First-principles data

antifluorite lithium telluride, under an applied pressure of 1.5 GPa / PET-OMat-S (machine-learned potential) / isotropic average of the lattice thermal conductivity tensor at 300 K 9.510 W/m-K / directionally averaged lattice thermal conductivity at 300 K without isotope scattering 10.25 W/m-K
α-hafnium nitride iodide, orbitals: Hf I N / r2SCAN+D4 / monolayer CBM N(p) fraction 0.0 %
Cu3KS2 [#166] / GGA-PBE / calculated density 3.13 g/cm^3 / decomposition energy (negative if stable) 12 meV per atom / cohesive energy (E_coh) 3.44 eV per atom; vs expt.: Cu3KS2 (CsAg3S2 type, C2/m): density = 4.46 g/cm³ (X-ray density, X-ray diffraction)
MgBe2Se3 [Cmc21] / HSE / computed smallest valence-to-conduction band separation at the same k-point 4.14 eV
In2Se2Te [#169] / r2SCAN+rVV10 / computed band gap Eg 1.5 eV
AsLiNa2 [#194] / r2SCAN+rVV10 / formation energy -0.6 eV per atom
rhombohedral BiFeO3 [R3c], +2% biaxial strain in the (0001) plane / GGA-PBE / maximum local spin moment 3.718 μ_B / E_strain 8.280 meV per atom / mean in-plane stress σ∥ (positive = tensile) 5.236 GPa; vs expt.: unstrained BiFeO3 (R3c): ordered moment = 3.8 μB (for Fe, approximate)
InN2Ti [#129], superlattice with 2/2 periodicity / PBEsol+SOC / N(E) within ~0.4 eV of EF 0.264 states/eV per atom
CuLiO2 [#44] / r2SCAN+rVV10 / calculated density 4.03 g/cm^3 / cohesive energy (E_coh) 4.10 eV per atom
CsCuSe [#129] / the learned potential PET-MAD, at its own relaxed structure and not DFT's / volume of the structure optimised with an ML potential alone 27.16 Å3/atom / formation energy (MLIP relaxation, no DFT) -0.685 eV per atom / energy above the convex hull after relaxation with a machine-learned potential alone 175 meV per atom
RbOH·H2O [#4] / HSE06+D3 / computed smallest valence-to-conduction band separation at the same k-point 6.11 eV / calculated density 2.98 g/cm^3 / decomposition energy (negative if stable) 13 meV per atom
As3KMn2Zn2 [#99] / r²SCAN / calculated density 4.77 g/cm^3 / decomposition energy (negative if stable) -2 meV per atom / cohesive energy (E_coh) 2.84 eV per atom
GeMnPd [#189] / r²SCAN / largest atom-resolved magnetic moment 3.90 μ_B / absolute spin polarisation at the Fermi level 2 %
rhombohedral LAO / HSE / computed smallest valence-to-conduction band separation at the same k-point 5.52 eV / calculated density 6.55 g/cm^3 / decomposition energy (negative if stable) -44 meV per atom; vs expt.: band gap = 5.6 eV (single crystal, optical measurement), density = 6.51 g/cm³ (rhombohedral perovskite)
kotulskite (palladium monotelluride) [#194] / r²SCAN / N(E) within ~0.2 eV of EF 0.471 states/eV per atom / ⟨vF⟩ 5.934 10⁵ m/s / Drude plasma frequency for light polarized along c 6.558 eV / direction-averaged ρλ 10.55 10⁻¹⁶ Ω m² / (ρλ)_ab 13.32 10⁻¹⁶ Ω m² / c-axis resistivity–mean free path product 7.446 10⁻¹⁶ Ω m²
zincblende GeSi, ε_biax = -2.4% in the (001) plane / GFN1-xTB (tight binding) / lowest optical-branch frequency at the BZ center (negative for an imaginary mode) 345.6 1/cm